Calculated properties

When Zr2TaWN2 (space group P4mm, tetragonal) is calculated with GGA-PBEsol, the bulk elastic modulus is 170 GPa. We ran r2SCAN+rVV10 on a neutral Se-site vacancy in BGGSe (space group P1, triclinic) and found that its net magnetic moment of the vacancy supercell relative to the pristine supercell is 0.00 Bohr magnetons. When Tl4WO5 (space group Cc) is calculated with r2SCAN meta-GGA, the mass density is 7.50 g cm⁻³, the ΔE vs. competing phases is 22 meV per atom and the cohesive energy E_c is 4.46 eV per atom. In the lab, PtAs2 (Pa-3) shows a = 5.94 Å (sperrylite, pyrite type, X-ray diffraction) and a density of 10.58 g/cm³ (pyrite). We ran GGA-PBEsol on sperrylite (platinum diarsenide) and found that its a-axis lattice constant is 5.987 angstrom, its mass density is 10.68 g cm⁻³ and its avg. NN distance r_NN is 2.452 angstrom. We ran r2SCAN+rVV10 on Cs2InGaBr6 (space group Fm-3m, cubic) and found that its mass density is 4.45 g cm⁻³ and its cohesive energy E_c is 3.00 eV per atom. When In2SnPb (space group I-42d, tetragonal) is calculated with GGA-PBEsol (remark: doubtful: the cell and its end members may not have kept one structure), the ΔE_mix vs. I-4m2 InSn and I-4m2 InPb is -2.473 meV per atom. We ran r2SCAN, for one domain at 0 K on lithium dihydrogen phosphate (space group Pna2_1, orthorhombic) and found that its magnitude of the longitudinal piezoelectric coefficient d_33 along c is 3.7 pC/N. Measurements on ZnO (P63mc) find a band gap of 3.24 eV (powder, diffuse reflectance). We ran HSE06@PBE on wurtzite ZnO (space group P63mc) and found that its theoretical E_g (direct) is 2.578 eV. We ran GGA-PBEsol on WIr2Ti (space group P4/mmm, tetragonal) and found that its lowest optical phonon frequency at Γ (imaginary shown as negative) is 92.32 1/cm, its phonon-induced electrical resistivity parallel to the basal plane at 300 K is 18.41 micro-ohm cm, its e-ph resistivity at 300 K (I ∥ c) is 22.65 micro-ohm cm, its electron-phonon coupling constant λ is 0.726 and its electron MFP at 300 K is 4.906 nm. When CaRu2As2 (space group I4/mmm) is calculated with GGA-PBEsol, the electrical resistivity due to phonon scattering at 300 K along the least resistive direction is 14.17 micro-ohm cm, the resistivity anisotropy ρ_max/ρ_min is 1.85, the phonon contribution to the electrical resistivity at 77 K (Ziman formula) is 3.33 micro-ohm cm, the phonon-limited (1/ρ)(dρ/dT) at T = 300 K is 0.36 % per K, the electron mean free time in the Drude model at 300 K is 16.5 fs and the DFT-PBEsol intraband plasma frequency is 3.82 eV. When AgInGeSe4 (space group I-4, tetragonal) is calculated with r2SCAN meta-GGA, the static dielectric constant κ is 10.8. We ran HSE06 hybrid DFT on CrV(BO3)2 (space group R-3) and found that its theoretical smallest direct gap is 3.37 eV and its mass density is 4.17 g cm⁻³.